Crystal & Symmetry & Case & Theory & Remark & Result & experiment \\
\hline
SnBi & I$\bar{4}$m2 & - & r2SCAN+rVV10 & - & average Bader volume per Sn atom 28.6 Å^3; average Bader volume per Bi atom 32.1 Å^3 & - \\
CaMn$_{2}$B$_{6}$ & Immm & - & r²SCAN & - & Ca-site V$_{zz}$ -1.61 ×10²¹ V/m²; η$_{Q}$(Ca) 0.95; modulus of the calcium nuclear quadrupole coupling e²Qq/h 1.59 MHz; highest NQR transition frequency for Ca 0.308 MHz; Mn-site V$_{zz}$ -2.05 ×10²¹ V/m²; η$_{Q}$(Mn) 0.80 & - \\
BeZn$_{3}$STe$_{3}$ & R3m & - & PET-MAD-S 1.6 (machine-learned potential) & - & C$_{44}$ 26.80 GPa; Hill-averaged Poisson ratio 0.267; aggregate compressional wave velocity V$_{P}$ 4.289 km s⁻¹; shear sound speed (polycrystalline) 2.417 km s⁻¹; θ$_{D}$ from elastic constants 275.2 K & - \\
Pd$_{5}$Al & C2/m & constrained to the Pd$_{5}$Sn lattice & HSE & - & theoretical band gap E$_{g}$ 0.0 eV & - \\
Mg$_{2}$RhAu & P4/mmm & - & r²SCAN & - & shear modulus μ 55.0 GPa; Young's modulus E 142 GPa; Poisson coefficient 0.29; ρ 9.13 g/cm³; bulk modulus −V(∂P/∂V) 114 GPa; A^U 1.0 & - \\
chalcopyrite-type CuPN$_{2}$ & - & under biaxial strain of +1.6% in the (100) plane & HSE & - & lattice parameter c 7.741 Å; ρ 5.228 g/cm³; mean nearest-neighbor separation 1.764 Å; distance from nitrogen to the closest atom in its first coordination shell 1.642 Å; maximum first-shell bond length around nitrogen 1.647 Å; out-of-plane strain normal to (100) -1.531 % & unstrained CuPN2 (I-42d): a = 4.503, c = 7.616 Å (powder X-ray diffraction) \\
1T-Gd$_{2}$CCl$_{2}$ & P$\bar{3}$m1 & at a temperature of 300 K & r2SCAN+rVV10 & - & κ$_{L}$ 6.0 W/m-K; κ$_{lat}$ without phonon-isotope scattering 6.1 W/m-K; phonon thermal conductivity for a grain size of 100 nm 3.9 W/m-K; thermal diffusivity of the lattice 3.6 mm²/s; isochoric heat capacity per unit volume 1.68 MJ/(m³ K); heat-capacity-weighted anharmonic linewidth-to-frequency ratio in percent 1.9 & - \\
SrNb$_{4}$O$_{6}$ & P4/mmm & - & r²SCAN & - & real part of the dielectric function at 633 nm 7.7; ε″(633 nm) 14 & - \\
ordered IrGe$_{0.4}$Si$_{0.6}$ & P2/m & pressure: 4.5 GPa & DFT-LDA & - & DOS near E$_{F}$ (about ±0.2 eV) 0.348 states/eV per atom & - \\
LiMgPdF6 & P42nm & - & r2SCAN shifted to the HSE06 gap & - & refractive index at 589 nm (E ⊥ c) 1.64; n$_{c}$(589 nm) 1.69 & - \\
AgAuSn & F$\bar{4}$3m & neutral Au-on-Sn antisite defect, 24-atom cell, chemical potentials of the pure elements & r2SCAN+SOC & doubtful: it includes the strain energy of another functional's geometry & E$_{form}$ 0.9 eV & - \\
SrLaAgTe2S & Cmcm & - & r2SCAN with spin–orbit coupling & - & intrinsic S$_{aa}$(900 K) -55 μV/K; intrinsic S$_{bb}$(600 K) 102 μV/K; intrinsic S$_{bb}$(900 K) 101 μV/K; intrinsic Seebeck coefficient along the c axis at 600 K -400 μV/K; intrinsic Seebeck coefficient along the c axis at 900 K -356 μV/K & - \\
Cs8CrO5(N3)3F & P1 & - & r2SCAN+rVV10 & - & E$_{f}$ -1.1 eV/atom & - \\
non-crystalline Si-C-H-N (19 at.% C, 10 at.% H and 7 at.% N, balance Si, mass density 2.044 g cm⁻³) & - & - & r2SCAN+rVV10 & a learned potential made the glass & elastic modulus 94.816 GPa; mean bond length ⟨d⟩ 2.106 Å; per-atom formation energy 0.141 eV/atom; pressure (−Tr(σ)/3) -4.697 GPa & - \\
AsTeSe$_{2}$ & P1 & - & HSE & - & theoretical band gap E$_{g}$ 0.8 eV & - \\
KMgBO$_{3}$ & P2$_{1}$3 & - & r²SCAN & - & cell volume per atom 13 Å³/atom & volume = 13.30 Å³/atom (295 K, diffraction) \\